Computed values

crystal  space group  system  theory  remark  result  observed
A15 Cr3Ge  -  silicon incorporated on the germanium sublattice, 1 in 8  PET-OMAD-S (machine-learned potential)  -  substitutional energy -0.9 eV  -
β-Si3N4  P63/m  Hf on Si's site next to a vacancy of Si  PBE0  Hf_Si–v_Si(0) can rearrange into a lower defect; the host may rearrange around Hf_Si–v_Si(0); the host may rearrange around Hf_Si–v_Si(-1); Hf_Si–v_Si can rearrange into a lower defect  (0/-1) charge transition level above the VBM 1.88 eV  -
Au4ZnSn intermetallic  P2/m  -  r2SCAN  -  average volume of gold atoms by Bader partitioning 20.1 Å^3; average volume of zinc atoms by Bader partitioning 12.1 Å^3; average volume of tin atoms by Bader partitioning 17.5 Å^3  -
Pd3Au2  P21/m  -  r2SCAN  -  μ0M 0.057 T; spin polarization ratio at the Fermi level -55 %  -
sodium lithium molybdenum fluoride (NaLi2MoF6)  R-3  +3% uniaxial strain along [0001]  TASK  -  net magnetic moment μ 0.3 Bohr magnetons per atom  -
MgGa2SnAs4  I-42m  holes  r²SCAN with spin–orbit coupling  The undoped crystal's own electrons and holes change the coefficient by 10 μV/K or more up to 10¹⁸ per cm³ at 900 K, and the second set's often at heavier doping and lower temperature too. Those values hang on the gap, and on giving electrons and holes the same relaxation time. r2SCAN usually makes a gap too narrow. HSE06 gives these bands a gap of 1.10 eV  thermoelectric power (TEP) at 600 K with doping of 1e+18 per cubic centimetre 578 μV K⁻¹; thermoelectric power (TEP) at 600 K with doping of 1e+19 per cubic centimetre 382 μV K⁻¹; thermoelectric power (TEP) at 600 K with doping of 1e+20 per cubic centimetre 203 μV K⁻¹; thermoelectric power (TEP) at 600 K with doping of 1e+21 per cubic centimetre 85 μV K⁻¹  -
silver calcium lead chloride (Ag2CaPbCl6)  R3  -  vdW-DF3-opt2  -  atomic volume 26 Å^3/atom  -
strontium gallium fluoride (SrGaF5)  C2/c  -  r2SCAN  -  r2SCAN-calculated gap in the absence of spin-orbit effects 6.88 eV  -
calcium aluminum sulfide (CaAl2S4)  Cccm  at 300 K  r2SCAN  -  κph 3.4 W/m·K; lattice thermal conductivity without isotope scattering 3.4 W/m·K; lattice thermal conductivity κL for 100 nm grains 2.7 W/m·K; thermal diffusivity of the lattice 2.1 mm²/s; CV per unit volume 1.62 MJ/(m³ K); anharmonic phonon line width in % of frequency (heat-capacity-weighted average) 1.7  -
Sc8Ni2Rh  C2/m  -  r²SCAN with the coupling to phonons  -  electronic heat capacity coefficient γel (r2SCAN functional) 28.80 mJ/(mol K²)  -
Ba2SeTe  R-3m  -  HSE06  -  calculated Eg (direct) 2.75 eV; calculated band gap including spin-orbit coupling 2.13 eV; calculated smallest same-k valence-to-conduction gap with SOC 2.54 eV  -
AuH2RbS2  Pm  -  PBEsol  doubtful  directionally averaged hole effective mass (harmonic mean) 0.287 mₑ  -
magnesium beryllium arsenide (MgBe2As2)  P-3m1  -  HSE06 with spin–orbit coupling  -  Seebeck coefficient S of the undoped material at 600 K -234 μV K⁻¹; Seebeck coefficient S of the undoped material at 900 K -188 μV K⁻¹  -
KNa2CuO2  I4mm  -  r2SCAN  -  D_calc 2.98 g/cm^3  -
bismuth gold indium selenide (BiAuIn4Se8)  R3m  -  r²SCAN+rVV10  -  shear modulus 13.7 GPa; Young's modulus 38.4 GPa; ν 0.40; D_calc 6.59 g/cm^3; bulk modulus 63.0 GPa; universal anisotropy index A^U 2.3  -
La8IrAg2 intermetallic  C2/m  -  r2SCAN  -  ħω_p (intraband, unscreened) 2.22 eV; unscreened plasma energy (minimum over polarisation directions) 2.05 eV; lowest volume plasmon energy Ep 11.13 eV; LSPR quality factor −ε′/ε″ (λ = 633 nm) 0.52; solar absorptance at zero transmittance 35 %; daylight transmittance of a 10 nm film 24 %  -
TiCo5 intermetallic  F-43m  on the lattice of HfCo5  PET-OMat-S (machine-learned potential)  -  GH 61.62 GPa; isotropic Young's modulus in the Voigt–Reuss–Hill (VRH) scheme 160.8 GPa; elastic stiffness c11 202.4 GPa; elastic stiffness c12 104.3 GPa; elastic stiffness c44 71.80 GPa; ν (Hill average) 0.304  -
strontium copper antimonide (SrCuSb)  P6_3/mmc  -  r2SCAN  -  cell length a 4.514 Å; cell length c 8.897 Å  a = 4.527, c = 8.752 Å (powder, X-ray diffraction)
TaIrRhNi intermetallic  Pmmm  -  SevenNet-l3i5 (machine-learned potential)  -  GH 74.27 GPa; isotropic Young's modulus in the Voigt–Reuss–Hill (VRH) scheme 203.4 GPa; ν (Hill average) 0.369; longitudinal acoustic velocity (polycrystalline average) 4.798 km/s; polycrystalline transverse sound velocity 2.186 km/s; elastic-constant Debye temperature TD 302.4 K  -
GeO4Si  C222_1  -  TASK  -  calculated Eg (direct) 6.847 eV  -
huntite-type YGa3(BO3)4  R32  holes  r²SCAN with spin–orbit coupling  The holes are so heavy that they may hop rather than move in bands, which the calculation assumes  (PF/τ)_max (300 K) 13 ×10¹⁰ W/(m K² s); (PF/τ)_max (600 K) 15 ×10¹⁰ W/(m K² s); (PF/τ)_max (900 K) 15 ×10¹⁰ W/(m K² s)  -
copper magnesium fluoride (CuMgF5)  Immm  -  r2SCAN  -  electron m* (∥ a) 1.1 mₑ; me* along b 11 mₑ; electron effective mass along c 19 mₑ  -
yttrium iron indium germanide (Y3FeIn3Ge2)  P-62m  -  r2SCAN  -  EFG Vzz (Y) 1.20 ×10²¹ V/m²; ηQ(Y) 0.76; EFG Vzz (Fe) -1.10 ×10²¹ V/m²; ηQ(Fe) 0.00; EFG Vzz (In) -13.6 ×10²¹ V/m²; ηQ(In) 0.14  -
SrV4O10  P-1  -  r²SCAN+U  -  nearest-neighbour bond length d(V–O) 1.60 Å; nearest-neighbour bond length d(Sr–O) 2.56 Å  -